compound	symmetry	system	expt.	theory	remark	mean atomic volume [Å³ per atom]
InPS3Se	P1	+1.5% uniaxial strain along [001]	-	DFT (r2SCAN)	-	26.2
Zr3Cu3Al2	P-62m	-	-	DFT (r2SCAN)	-	17.1
Y4ScAg3	Pmmm	-	-	DFT (r2SCAN)	-	24.9
AgSb3	R-3m	-	-	r2SCAN+rVV10	-	25.9
RhCoRu2Ni2	Cm	at 4 GPa	-	DFT (r2SCAN)	doubtful	12.1
YCu2Te3	C2/m	-	-	hybrid DFT (HSE06)	-	27.6
YSb3Te6	R-3m	no spin	-	r2SCAN+rVV10	-	33.3
Fr3SiSe3	C2/m	-	-	r2SCAN+rVV10	-	39.2
Fe6AlGe	P4/mmm	-	-	DFT (r2SCAN)	-	12.2
Li5Fe7O12	P2/m	-	-	r2SCAN+U	-	9.3
Cu2PtAl3	Cmmm	-	-	DFT-PBEsol	-	13.5
Ba2MnNbO6	I4/mmm	-	-	r2SCAN+U	-	13.5
Mg2Sc2Cu3	R-3m	-	-	PET-MAD-S 1.6 (machine-learned potential)	-	17.9
CaPdCu4	Cmmm	-	-	DFT (r2SCAN)	-	15.3
LaSnSe	P4/nmm	-	-	rev-vdW-DF2	-	28.1
ordered CdSe0.5S0.5	P-4m2	1 + 1 superlattice	-	r2SCAN+D3(BJ)-ATM	-	26.7
Pd5Ni	P4/mmm	-	-	MACE-MPA-0 (machine-learned potential)	-	14.8
Zn5S2Te3	I-4m2	-	-	PBEsol+D3(BJ)	-	23.4
Mg2PaOsO8	Cmmm	-	-	DFT (r2SCAN)	-	11.9
Hf2GaC	R3m	-	-	DFT (r2SCAN)	-	16.3
SrSc8As4Se6	P2/m	-	-	DFT (r2SCAN)	-	22.9
KRb3Sr4BiAs3	I4mm	-	-	Hartree-Fock+SOC	-	46.2
FeZnZr2O6	R3	-	-	DFT (r2SCAN)	-	11.7
Sr2Sn	Fm-3m	-	Sr2Sn (Pnma): volume = 37.94 Å³/atom (diffraction)	DFT (LDA)	-	39.7